DFT results

GGA-PBE predicts that beta-Li3PO4 [Pmn21] (+1.5% biaxial strain in the (100) plane) has a lowest zone-center optical phonon frequency (negative if imaginary) of 154.4 cm-1, an average ε<sub>∞</sub> of 2.514 and a zero-frequency electronic refractive index (directional average) of 1.586. As measured, unstrained Li3PO4 (Pmn21) has a refractive index of 1.55 (at 589 nm, least principal value, optical mineralogy).

GGA-PBEsol predicts that MgCd<sub>2</sub>Se<sub>3</sub> [No. 119] has a lowest zone-center optical phonon frequency (negative if imaginary) of 41.34 cm-1, a κ<sub>l</sub>,avg (300 K) of 5.314 W/m-K, a lattice thermal conductivity κ<sub>⊥</sub> (normal to c) at 300 K of 5.855 W/m-K and an average κ<sub>L</sub> at 300 K (isotopically pure) of 5.428 W/m-K.